When KF (Fm-3m) is measured, the static permittivity is 5.46 (tabulated). Within LDA, rock-salt potassium fluoride is found to have a low-frequency dielectric constant of 5.4.
Y3LiSi2O8F2 in C2/c, monoclinic was studied in r2SCAN, where its low-frequency dielectric constant equals 12.3.
MgCaBaSbP in Cmc21, orthorhombic was studied in r2SCAN and r2SCAN+rVV10, where its low-frequency dielectric constant equals 15.3.
Within r2SCAN, Bi4Ta2O11 (bismuth tantalum oxide) in P-1, triclinic is found to have a low-frequency dielectric constant of 66.7.
Within r2SCAN, Al2Na2STeSe2 in C2, monoclinic (constrained to the Ag2Al2STeSe2 lattice) is found to have a low-frequency dielectric constant of 6.8.
Bi2CuFeO6 (bismuth copper iron oxide) in R3, rhombohedral was studied in r2SCAN+U and HSE06, where its low-frequency dielectric constant equals 43.9.
Zn3GaAlSe6 (zinc gallium aluminum selenide) in R3, rhombohedral was studied in r2SCAN, where its low-frequency dielectric constant equals 9.2.
Within r2SCAN, RbCsSb2F8 in C2, monoclinic is found to have a low-frequency dielectric constant of 6.6.
Sr3Mn2TiO9 (strontium manganese titanium oxide) in P-3m1, trigonal was studied in r2SCAN+U and HSE06, where its low-frequency dielectric constant equals 53.7.
Li2SrTiO4 (lithium strontium titanium oxide) in I-42m, tetragonal (constrained to the Li2BaTiO4 lattice) was studied in r2SCAN, where its low-frequency dielectric constant equals 12.4.
Measurements on As2S3 (P21/c) find a static permittivity of 9.7. Within r2SCAN and r2SCAN+rVV10, orpiment (arsenic(III) sulfide) is found to have a low-frequency dielectric constant of 9.4.
Rb2K2SeTe in R3m, rhombohedral was studied in PBEsol, where its low-frequency dielectric constant equals 6.3.
As measured, NiO (Fm-3m) has a static permittivity of 11.7. Within PBEsol+U, nickel(II) oxide in Fm-3m, cubic is found to have a low-frequency dielectric constant of 12.7.
Cu2CdTiS4 (copper cadmium titanium sulfide) in I-42m, tetragonal (uniaxially strained by -1% along [100]) was studied in PBEsol (remark: doubtful), where its low-frequency dielectric constant equals 14.7.
Zn3CdS3Se in R3m, rhombohedral (constrained to the MgZn3S3Se lattice) was studied in PBEsol (remark: doubtful), where its low-frequency dielectric constant equals 9.3.
BiKTeSe in R3m, rhombohedral was studied in PBEsol, where its low-frequency dielectric constant equals 29.9.
Within r2SCAN, Sc2S3 in Fddd is found to have a low-frequency dielectric constant of 19.5.
TiSi4C5 in I-4, tetragonal was studied in PBEsol, where its low-frequency dielectric constant equals 14.2.
Ca2RhF8 (calcium rhodium fluoride) in C2/m, monoclinic was studied in r2SCAN and HSE06, where its low-frequency dielectric constant equals 6.4.
Within r2SCAN+U and HSE06, Bi2ScCrO6 (bismuth scandium chromium oxide) in P21/c, monoclinic is found to have a low-frequency dielectric constant of 83.3.
ZrTi2O6 (zirconium titanium oxide) in Cm, monoclinic (10 GPa) was studied in r2SCAN, where its low-frequency dielectric constant equals 30.0.
As measured, YAl3(BO3)4 (R32) has a static permittivity of 11.7 (in the basal plane, 295 K, parallel-plate capacitor). YAB (YAB) was studied in r2SCAN, where its low-frequency dielectric constant equals 10.2.
Within r2SCAN, ZnPdPt2O6 (zinc palladium platinum oxide) in Cmmm, orthorhombic is found to have a low-frequency dielectric constant of 13.6.
Within r2SCANh, ZnI3 (zinc iodide) in C2, monoclinic is found to have a low-frequency dielectric constant of 6.9.